DFT results

Crystal	Space group	System	Method	Remark	Computed band gap [eV]	observed
MgGa2SiN4	Pmn21	-	HSE	-	4.45	-
orthorhombic Mn4PtNi	#65	-	GGA-PBEsol	doubtful	0.00	-
monoclinic Ca3NpHf2N6	#12	-	HSE	-	0.77	-
Mo5WGe6Si6	Amm2	-	N12	-	0.00	-
(010) monoclinic Ba2Bi2O2Te3 surface	#12	6.5 Å thick layer	LDA	-	0.00	-
wurtzite MgS	-	initial structure: wurtzite	GW (G0W0@PBE)	-	4.93	-
rhombohedral Rb2Zn3AcF12	#166	-	HSE	-	0.00	-
monoclinic NaLiTi2S4	#11	2:2 superlattice	mBEEF	-	0.00	-
monoclinic C4O6	#14	-	PBEsol0	-	5.61	-
rhombohedral CaBi2HfO6	#146	-	r²SCAN	-	3.60	-
orthorhombic Nb3V3Sb2	#25	-	r²SCAN	-	0.00	-
rhombohedral MgCN2	#166	-	B1WC	-	5.00	-
trigonal Ni4Cu5Al3	#156	-	HSE	-	0.00	-
monoclinic SbAsS3	#14	-	an optimally tuned hybrid with spin-orbit coupling	-	2.61	SbAsS3 (amorphous): optical gap = 1.93 eV (film, 298 K, indirect allowed Tauc fit, as-prepared, optical transmission)
tetragonal LaIr4Sn6	#121	-	r²SCAN	-	0.00	-
tetragonal Na2Rb2SSe	#99	-	DD-RSH-CAM	-	3.03	-
cubic RbCaH3	#221	-	HSE	-	4.46	-
HfRuI6	P-31m	-1.5% biaxial strain in the (0001) plane	HISS	-	2.92	-
triclinic Ga3Al5O12	#2	-	r2SCANh	-	6.27	-
monoclinic Al3NPSb	#8	-	HSE	-	0.00	-
CSe2	Pa-3	at 1.5 GPa	HSEsol	-	2.80	-
cubic perovskite KNbO3	-	-	HSE	-	2.83	-
La4In4SeS	C2/m	-	HISS+SOC	-	0.00	-
trigonal MgZn4S5	#156	-	HSE	-	3.45	-
tetragonal SrAuPtSi2	#119	-	HSE	-	0.00	-
orthorhombic SrCa2CdO4	#65	-	r²SCAN	-	3.16	-
rhombohedral CsYTe2	#160	-	vdW-DF3-opt1	-	1.22	-
Pb4Pt2Sb2O13	Imm2	-	HSE	-	1.34	-
orthorhombic CsGdCdS3	#63	-	HSE	-	3.76	-
monoclinic K2LiVO4	#12	-	HSE06 with spin-orbit coupling	-	5.65	-
orthorhombic LaZrNO2	#24	-	HISS	-	3.87	LaZrNO2 (Pnma): band gap = 2.8 eV
triclinic K2Np3O8(SeO3)2	#2	-	r²SCAN	-	1.08	-